Measured properties

composition	volume of the unit cell (lab-measured)
Y2Fe17 (Th2Ni17 type, P63/mmc, Z = 2, powder, 293 K, not corrected for refraction, X-ray diffraction)	515.2 Å³, or 13.56 Å³ per atom
ZrCo3B2 (R-3m, hexagonal axes, 54 atoms per cell, polycrystal, powder XRD)	561.4 Å³, or 10.40 Å³ per atom
Gd5Sb3 (D8_8, P63/mcm, Z = 2)	442.5 Å³, or 27.66 Å³ per atom
HgTi3N (cubic antiperovskite, Pm-3m, 5 atoms per cell)	72.1 Å³, or 14.42 Å³ per atom
LaSb2 (Cmce, Z = 8, powder X-ray diffraction)	723.9 Å³, or 30.16 Å³ per atom
NiSb (NiAs type, P63/mmc, 4 atoms per cell)	69.1 Å³, or 17.28 Å³ per atom
IrLu (CsCl type, Pm-3m, Z = 1)	36.99 Å³, or 18.50 Å³ per atom
BPO4 (tetragonal, ordered low-cristobalite superstructure, I-4, Z = 2, 293 K, powder X-ray diffraction with LaB6 standard)	125.2 Å³, or 10.43 Å³ per atom
HC4NCl2O2 (P43212, 80 atoms per cell, 298 K, diffraction)	1183 Å³, or 14.79 Å³ per atom
MnGa2O4 (partly inverse spinel, Fd-3m, Z = 8, inversion parameter 0.10)	600.1 Å³, or 10.72 Å³ per atom
Tb2Ti2O7 (cubic pyrochlore, Fd-3m, Z = 8, single crystal, 0.5 K, neutron Larmor diffraction)	1040 Å³, or 11.81 Å³ per atom
Cu2FeGeS4 (stannite, I-42m, 16 atoms per cell, 300 K)	299.1 Å³, or 18.69 Å³ per atom